Ti2TaB4 [Immm] | r²SCAN | bulk modulus B0: 257 GPa
CoRh3Zn2 [P4/mmm] | r²SCAN | ρλ product along the least favorable axis: 16.5 ×10⁻¹⁶ Ω m² | spin polarization of the current: 27 %
SnV₅(PO₄)₆ [P1, triclinic] | r²SCAN+U | magnetization M: 0.08 μB per atom
zinc-blende GeSi [F-43m] | r²SCAN (remark: without LO-TO splitting) | top zone-centre optical mode: 416 cm-1; vs experiment: Si0.5Ge0.5 (diamond-type random alloy, Fd-3m): highest zone-centre phonon 490 cm⁻¹ (film, 300 K, Raman scattering)
nickel sulfide NiS₂ [P6₃mc, hexagonal] | HSE06+D3(BJ) | bulk modulus B0: 66 GPa; vs experiment: NiS2 (vaesite, Pa-3): bulk modulus 109 GPa (linear P-V fit to 4 GPa, static compression)
Si(SeO₃)₂ [P6₃mc, hexagonal], (112̄0) facet | r²SCAN | surface energy per unit area: 0.30 J/m^2
K3AuO [Pm-3m] | r²SCAN+rVV10 | EFG tensor eigenvalue Vzz for K: -9.04 ×10²¹ V/m² | potassium electric field gradient (EFG) asymmetry parameter: 0.00 | K quadrupolar coupling magnitude: 13.2 MHz | K NQR frequency ν_NQR (highest line): 6.59 MHz | EFG tensor eigenvalue Vzz for Au: 0.00 ×10²¹ V/m² | EFG tensor eigenvalue Vzz for O: 0.00 ×10²¹ V/m²
CHKN2 [P212121], (010) surface, ending in H over H and CN2 | r²SCAN+rVV10 | outward relaxation of surface H atoms relative to the slab center: 0.84 Å